Calculated properties

formula & symmetry & system & method & result & measured \\
\hline
BiI$_{3}$(0001) & P$\bar{3}$1m & - & HSE06, with the vacuum from r2SCAN+rVV10 & HSE06 depth of the valence band maximum below the vacuum level 6.60 eV; surface electron affinity (EA) from the HSE06 hybrid functional 3.84 eV & BiI3 (R-3): surface ionisation energy 6.3 eV (film, ultraviolet photoelectron spectroscopy) \\
orthorhombic SiP & Cmc21 & sheet, 1 layer & r2SCAN+D3(BJ) & cleavage energy 0.30 J m⁻² & - \\
orthorhombic BaI$_{2}$ & Pnma & - & r2SCAN+rVV10 & ρ 5.19 g/cm3; decomposition energy ΔE$_{d}$ (compound minus competing phases) -304 meV per atom; cohesion energy 3.81 eV atom⁻¹ & density 5.15 g/cm³ (printed as specific gravity), cohesive energy 3.55 eV per atom (heats of formation) \\
coesite (SiO$_{2}$) & C2/c & (001)-plane biaxial strain: -4.5% & HSE06@PBE & theoretical energy gap 7.86 eV & unstrained SiO2 (phase not stated): band gap 9.0 eV (indirect) \\
cubic perovskite KNiF$_{3}$ & - & - & spin-polarised G0W0 from HSE06 & height of the lowest empty d state above the conduction band bottom from one-shot GW on top of HSE06 0.00 eV & - \\
RbScS$_{2}$ & R$\bar{3}$m & - & r2SCAN with independent particles and HSE06's gap, at long wavelengths & Δn(ω→0) in the IPA 0.120; zero-frequency IPA refractive index n(0) 2.24 & - \\
ZrSnF$_{6}$ & R$\bar{3}$ & - & r²SCAN & magnetic moment per atom 0.00 Bohr magnetons per atom & - \\
TaNiP2 & Pnma & - & r²SCAN & magnetic moment per atom 0.00 Bohr magnetons per atom & - \\
BiSBr & Pnma & - & r2SCAN+rVV10 & ΔH$_{f}$ -0.62 eV atom⁻¹ & formation enthalpy -168 kJ/mol, or -0.581 eV per atom (at 298 K, from decomposition pressures) \\
Tc$_{3}$Al & P4/mmm & - & r²SCAN & ρ 9.48 g/cm3; decomposition energy ΔE$_{d}$ (compound minus competing phases) 129 meV per atom; cohesion energy 5.81 eV atom⁻¹; DOS at the Fermi level 0.71 per eV per atom & - \\
FeCrS$_{3}$ & R3c & - & a study of an altermagnet's splitting in HSE06 (with r2SCAN's k-mesh correction) & mean altermagnetic spin-splitting energy calculated with the HSE06 hybrid functional 0.041 eV & - \\
laurionite (Pb(OH)Cl) & - & - & HSE06 & theoretical energy gap 4.44 eV & - \\